First-principles data

- Au2 Ba1 O2 (I4<sub>1</sub>/amd): PBEsol effective mass of electrons 0.32 m0
- F2 Hg1 I1 Tl1 (P2<sub>1</sub>/m): r²SCAN+rVV10 effective mass of electrons 0.57 m0
- K3 Po2 Se2 Ta1 (Fmm2): r²SCAN+rVV10 effective mass of electrons 1.10 m0
- I4 Li2 Mg1 (Cmmm): LDA effective mass of electrons 0.40 m0
- bismuth trisulfide (Pccn), biaxially strained by +2.4% in the (001) plane: r²SCAN effective mass of electrons 0.37 m0 [experiment: Bi2S3 (Pnma): electron mass 0.76 m_e (polycrystal, 3.4e+19 carriers per cm³, 295 K)]
- Ag1 Cl6 In1 Li2 (R3): r²SCAN effective mass of electrons 0.57 m0
- CsSrMnS4 (P21/m): r²SCAN+rVV10 effective mass of electrons 1.30 m0
- Bi2 S2 Te1 (C2/m): GLLB-SC (remark: doubtful) effective mass of electrons 0.22 m0
- Na2CoPdO4 (P2/m): r²SCAN+U effective mass of electrons 0.88 m0
- NbVO5 (P21/c): r²SCAN effective mass of electrons 0.83 m0
- MgHf2O5 (Cmcm): HSE06 with spin-orbit coupling where it matters, over all directions effective mass of electrons 0.50 m0
- Al1 Cu2 In1 O4 (P2/m), (100) in-plane biaxial strain of +1%, no out-of-plane cell relaxation: r²SCAN+D4 effective mass of electrons 0.55 m0
- Ce1 Li3 Se6 Y2 (C2/m): r²SCAN effective mass of electrons 0.63 m0
- Ba1 Hg1 O6 Os1 (C2): r²SCAN effective mass of electrons 9.50 m0
- K2NaInF6 (Fm-3m): r²SCAN effective mass of electrons 0.61 m0
- C<sub>6</sub>H<sub>2</sub>N<sub>2</sub>S<sub>2</sub> (P-1): r²SCAN+rVV10 effective mass of electrons 3.40 m0
- F11 O1 V3 (P1): r²SCAN+U+rVV10 effective mass of electrons 23.00 m0
- Al1 Na1 Se2 (I-42d), [110] axis strained uniaxially by +1.6%: SCAN+rVV10 effective mass of electrons 0.24 m0
- C<sub>4</sub>H<sub>10</sub>F<sub>4</sub>GeS<sub>2</sub> (P2<sub>1</sub>/c), 1.5 GPa: r²SCAN+rVV10 (remark: doubtful) effective mass of electrons 3.28 m0
- Ba2 Br1 I3 (P-3m1): optB86b-vdW effective mass of electrons 0.37 m0
- C16H17ClN4OS (P-1): r²SCAN+rVV10 effective mass of electrons 9.60 m0
- Cd2GaBiO6 (R3): HSE06 effective mass of electrons 0.18 m0
- Hf1 Li1 Rb1 Se3 (P2<sub>1</sub>/m): r²SCAN+rVV10 effective mass of electrons 0.73 m0
- C<sub>2</sub>H<sub>9</sub>N<sub>11</sub>O<sub>8</sub> (C2/c), 0.5 GPa: r²SCAN+D3(BJ) (remark: doubtful: two programs disagree under rVV10) effective mass of electrons 5.49 m0
- K1 Li3 Pa2 Se6 (C2/m): r²SCAN+rVV10 effective mass of electrons 13.00 m0
- kesterite Ag2ZnGeS4 (No. 82): HSE06 with spin-orbit coupling where it matters, over all directions effective mass of electrons 0.21 m0
- SrV2O6 (C2/c): r²SCAN effective mass of electrons 3.40 m0
- BaSeI (Immm): r²SCAN effective mass of electrons 0.85 m0
- C<sub>13</sub>H<sub>10</sub>CuN<sub>2</sub>O<sub>4</sub> (P2<sub>1</sub>): r²SCAN+rVV10 effective mass of electrons 11.00 m0
- C1 F1 Sr1 (C2/m), biaxially strained by -4.5% in the (001) plane: HSEsol effective mass of electrons 0.82 m0
- Br6 C6 (P2<sub>1</sub>/c), at the lattice parameters of C<sub>6</sub>I<sub>6</sub>: r²SCAN+D3(BJ) effective mass of electrons 0.71 m0
- Bi1 O6 Ru2 (P-31m): r²SCAN effective mass of electrons 1.60 m0